Calculated properties

According to DFT (r2SCAN), Ti2TaAl5 (P4/mmm) has a compression modulus of 127 GPa.
According to G0W0 with spin-orbit coupling, calcite-type GaBO3 (R-3c) has a calculated bandgap of 7.3 eV.
According to r²SCAN+rVV10, Ta2CS2 (P63/mmc) has a density ρ of 8.80 g/cc, a formation energy ΔE_cp relative to the most competing phases of 252 meV per atom, an atomization energy per atom of 6.89 eV/atom and a total density of states (TDOS) at E_F of 0.22 per eV per atom.
At the PET-OMat-S (machine-learned potential) level, the (100) surface of Cd2ZnTe3 (I-4m2) (6.7 Å film) shows a γ_surf of 0.2 J m-2.
According to DFT (PBEsol), GeO8SnTi2 (P-1, triclinic) has a heat of formation of -2.4 eV/atom.
According to DFT (r2SCAN), Al2Cu3FeTi2 (Pn-3m, cubic) has a heat of formation of -0.3 eV/atom.
At the r²SCAN, of the electrons alone, at long wavelengths level, SnP2S6 (R3) shows a double refraction of 0.477 and a refr. index of 2.494.
At the TPSS level, zinc-blende CdSe (+2.25% [001]/[110] shear strain) shows an E_strain of 0.997 meV per atom and a shear stress τ of 0.479 GPa.
At the DFT (r2SCAN) level, F5MnZn (P-1, triclinic) shows a total magnetic moment per atom of 0.6 μB per atom.
At the DFT (r2SCAN) level, C3Nb2Ti (P-3m1, trigonal) shows a lowest optical-branch frequency at the BZ center (negative for an imaginary mode) of 121.9 cm⁻¹.
At the r²SCAN+D4 level, h-BN (P63/mmc, hexagonal) shows a volume per atom of 9 Å^3/atom. As measured, it has a volume of 9.04 Å³/atom (diffraction).
According to DFT (r2SCAN), AlAs2Ga2N (I-4m2, tetragonal) has a volume per atom of 18 Å^3/atom.